DFT results

15R-SiC [R3m, no. 160], +0.8% uniaxial strain along [1-100] / OFR2 / calculated band-gap energy 1.9 eV; vs measured: unstrained SiC (15R, R3m): band gap 3.05 eV (indirect, exciton gap)
KSi$_{2}$P$_{3}$ [C2/c, no. 15], on the r2SCAN structure / G₀W₀@HSE06 / calculated band-gap energy 2.1 eV
Zr4VFe5 [P4/mmm] / r²SCAN / calculated band-gap energy 0.0 eV
CuSb [P2$_{1}$/m, no. 11] / HSEsol / calculated band-gap energy 0.0 eV
CrPt$_{9}$Sb$_{2}$ [P4/mmm, no. 123] / HSE / calculated band-gap energy 0.0 eV
CaF [P4/nmm, no. 129] / r2SCAN+rVV10 / calculated band-gap energy 0.0 eV
NdAuPb [P6$_{3}$/mmc, no. 194] / HSE (remark: 4f levels left out) / calculated band-gap energy 0.0 eV
Al$_{2}$B$_{3}$As$_{3}$Sb$_{2}$ [Imm2, no. 44], at 8 GPa / HISS (remark: doubtful) / calculated band-gap energy 0.2 eV
ilmenite-type LiNbO3 [R-3], +1.8% shear strain between [1-100] and [0001] / HSE / calculated band-gap energy 5.6 eV; vs measured: unstrained LiNbO3 (R3c): band gap 4.0 eV (approximate)
Rb5AuPoO2 [P4/mmm] / HSE / calculated band-gap energy 2.3 eV
rock-salt LiBr [Fm$\bar{3}$m, no. 225] / HSE / calculated band-gap energy 6.3 eV; vs measured: optical gap 7.2 eV (lowest absorption peak)
C12H9ClMnN8 [P-1] / HSE / calculated band-gap energy 1.8 eV
Nb$_{3}$O [R$\bar{3}$c, no. 167] / HSE / calculated band-gap energy 0.0 eV
C$_{20}$H$_{14}$N$_{2}$ [P$\bar{1}$, no. 2], at 3 GPa / optB88-vdW / calculated band-gap energy 1.9 eV
Rb$_{2}$AuCuSe$_{2}$ [C2/m, no. 12] / HSE / calculated band-gap energy 2.4 eV
Gd$_{2}$Zr$_{2}$O$_{7}$ [Amm2, no. 38] / HSE / calculated band-gap energy 5.1 eV